With a learned potential, on a structure that the potential relaxed and DFT didn't, we obtain for Mg5Al6O14 (space group P-1) a volume by a learned potential, on a structure that it relaxed and DFT didn't of 9.27 Å³ per atom, a formation energy by a learned potential, on a structure that it relaxed and DFT didn't of -3.329 eV per atom and an energy above rivals by a learned potential, on a structure that it relaxed and DFT didn't of 50 meV per atom.
Calculations on cubic Ta$_{4}$Mo$_{11}$Pt (space group No. 215) with a learned potential, on a structure that the potential relaxed and DFT didn't yield a volume by a learned potential, on a structure that it relaxed and DFT didn't of 16.00 Å³ per atom, a formation energy by a learned potential, on a structure that it relaxed and DFT didn't of -0.127 eV per atom and an energy above rivals by a learned potential, on a structure that it relaxed and DFT didn't of 59 meV per atom.
In the lab, Y2Cu2O5 (Pna21) shows a volume of 13.05 Å³/atom (diffraction) and a formation enthalpy of -2210 kJ/mol (powder, 298.15 K). With a learned potential, on a structure that the potential relaxed and DFT didn't, we obtain for tetragonal Y$_{2}$Cu$_{2}$O$_{5}$ (space group No. 84) a volume by a learned potential, on a structure that it relaxed and DFT didn't of 11.69 Å³ per atom, a formation energy by a learned potential, on a structure that it relaxed and DFT didn't of -2.512 eV per atom and an energy above rivals by a learned potential, on a structure that it relaxed and DFT didn't of 44 meV per atom.
With a learned potential, on a structure that the potential relaxed and DFT didn't, we obtain for CuAu6Ge2 (space group P-62m) a volume by a learned potential, on a structure that it relaxed and DFT didn't of 16.30 Å³ per atom, a formation energy by a learned potential, on a structure that it relaxed and DFT didn't of 0.092 eV per atom and an energy above rivals by a learned potential, on a structure that it relaxed and DFT didn't of 116 meV per atom.